{"compound": "layered Li2MnO3", "space_group": "C2/m", "method": "r2SCAN+U", "elastic constant (C44) [GPa]": 61.3, "elastic constant (C55) [GPa]": 65.8, "elastic constant (C66) [GPa]": 119, "elastic constant (C15) [GPa]": 15.8, "elastic constant (C25) [GPa]": -11.0, "elastic constant (C35) [GPa]": 1.4}
{"compound": "Ho6BiO12", "space_group": "R-3", "method": "r²SCAN", "volume [Å³/atom]": 13.6}
{"compound": "Ca2AsPO7", "space_group": "Cm", "method": "r²SCAN", "bulk modulus [GPa]": 85}
{"compound": "LuNiSn", "space_group": "Pnma", "method": "r²SCAN", "net magnetic moment [μB/atom]": 0.00}
{"compound": "K2CeInBr8", "space_group": "P2/m", "method": "r2SCAN+U", "electron mass (along b) [m_e]": 0.91, "electron mass (at 18° from [101]) [m_e]": 1.8, "electron mass (at 17° from [10−1]) [m_e]": 8.0}
{"compound": "C22H16N2O14", "space_group": "P-1", "method": "r2SCAN+rVV10", "mean Bader basin volume (C) [Å³]": 8.5, "mean Bader basin volume (H) [Å³]": 4.0, "mean Bader basin volume (O) [Å³]": 16.3, "mean Bader basin volume (N) [Å³]": 9.2}
{"compound": "hexagonal La2O3", "system": "Zr_{La} center", "method": "HSE", "remark": "a level of Zr_La(0) may be missing", "metastable transition level above valence band (+1/0) [eV]": 4.78, "metastable transition level below conduction band (+1/0) [eV]": 0.53, "metastable transition level above valence band (0/-1) [eV]": 4.78, "metastable transition level below conduction band (0/-1) [eV]": 0.52}
{"compound": "elpasolite Cs2NaYCl6", "system": "mobile electrons", "method": "HSE06 + SOC", "highest power factor over relaxation time (300 K) [×10¹⁰ W/(m K² s)]": 16, "highest power factor over relaxation time (600 K) [×10¹⁰ W/(m K² s)]": 32, "highest power factor over relaxation time (900 K) [×10¹⁰ W/(m K² s)]": 37}
{"compound": "2H-BaMnO3", "space_group": "P63/mmc", "method": "r2SCAN+U", "bulk over shear modulus": 3.52, "longitudinal sound speed [km/s]": 4.68, "transverse sound speed [km/s]": 2.13, "mean sound speed [km/s]": 2.40, "Debye temperature [K]": 298, "minimum lattice thermal conductivity [W/(m K)]": 0.87, "lab value": "BaMnO3 (15R hexagonal perovskite, R-3m): Debye temperature = 358 K (ceramic, calorimetric, relaxation calorimetry)"}
{"compound": "Rb2NdYSe4", "space_group": "P2/m", "method": "r2SCAN+rVV10 shifted to the HSE06 gap", "remark": "4f levels left out", "calculated onset above band gap [eV]": 0.57, "onset of direct absorption at 10 per μm [eV]": 3.42, "direct absorption at 589 nm [per μm]": 0.00, "efficiency of an ideal solar cell 0.5 μm thick by direct absorption [%]": 2.8}
{"compound": "TaRuCoZn", "space_group": "F-43m", "method": "r²SCAN", "lattice constant a [Å]": 6.010, "density [g/cm³]": 12.43, "mean distance to the nearest neighbour [Å]": 2.603}
{"compound": "NbNiIn", "space_group": "F-43m", "system": "calculated at 300 K", "method": "r²SCAN", "median free path (heat carriers) [nm]": 55, "median speed (heat carriers) [km/s]": 2.9, "median lifetime (heat carriers) [ps]": 14}
{"compound": "Ba4Mo3O10", "space_group": "C2/m", "method": "r2SCAN+U", "largest spin moment within a sphere [μB]": 1.16}
{"compound": "GaAlP2", "space_group": "P-4m2", "method": "r2SCAN shifted to the HSE06 gap", "refractive index at 589 nm (across c)": 3.07, "refractive index at 589 nm (along c)": 3.08}
{"compound": "I4/mmm Ba2ZnN2(110) on Pn-3m Cu2O(110)", "method": "r2SCAN+rVV10 with HSE06 band edges", "valence offset (film less substrate) [eV]": 0.54, "conduction offset (film less substrate) [eV]": -0.23}
{"compound": "BaAu2Zn", "space_group": "R-3m", "method": "r²SCAN", "mean Bader charge (Ba) [e]": 1.33, "mean Bader charge (Au) [e]": -0.85, "mean Bader charge (Zn) [e]": 0.37}
{"compound": "InAsS3", "space_group": "Pnma", "system": "Ge_{As} center", "method": "HSE", "remark": "further charges may be stable", "transition level above valence band (+1/-1) [eV]": 0.77, "transition level below conduction band (+1/-1) [eV]": 0.89}
{"compound": "Y15RuAu16(311) surface", "space_group": "Fm-3m", "method": "r²SCAN", "surface energy [J/m2]": 1.11}
{"compound": "double perovskite Ca2InNbO6(010) surface", "system": "O-terminated, with O and Ca beneath, from the bulk band edges", "method": "HSE", "surface electron affinity [eV]": 2.73}
{"compound": "KNb5O13", "space_group": "Pbcm", "method": "r²SCAN", "electrons per atom (filled shells, K 3p)": 6.0, "band centre from the valence band top (filled shells, K 3p) [eV]": -11.04, "electrons per atom (filled shells, Nb 4d)": 2.5, "band centre from the valence band top (filled shells, Nb 4d) [eV]": -3.56, "electrons per atom (filled shells, O 2p)": 4.8, "band centre from the valence band top (filled shells, O 2p) [eV]": -2.22}
{"compound": "LaAu2Ga2", "space_group": "I4/mmm", "method": "r²SCAN", "electrons per atom (filled shells, Ga 4s)": 1.2, "band centre from the Fermi level (filled shells, Ga 4s) [eV]": -6.78, "electrons per atom (filled shells, Ga 4p)": 2.4, "band centre from the Fermi level (filled shells, Ga 4p) [eV]": -2.95}
{"compound": "Ag5In4", "space_group": "P-1", "method": "r²SCAN", "volume [Å³/atom]": 20.1}
{"compound": "CuPt2S4", "space_group": "P2/m", "system": "N_{S} center, 4o site at fractional coordinates 0.28, 0.27, 0.23, growth conditions minimizing the defect's formation energy", "method": "r2SCAN with HSE06 band edges", "formation energy with Fermi level at valence band top (charge 0) [eV]": 4.19, "formation energy with Fermi level at valence band top (charge -1) [eV]": 4.22}
{"compound": "RbKSn2Br6", "space_group": "R3", "method": "r2SCAN+rVV10", "electron density of states mass [m_e]": 2.7, "effective density of conduction states at 300 K [per cm³]": 1.1e+20, "distance to the next conduction band [eV]": 0.00, "hole mass [m_e]": 0.57, "hole density of states mass [m_e]": 0.55, "effective density of valence states at 300 K [per cm³]": 1e+19}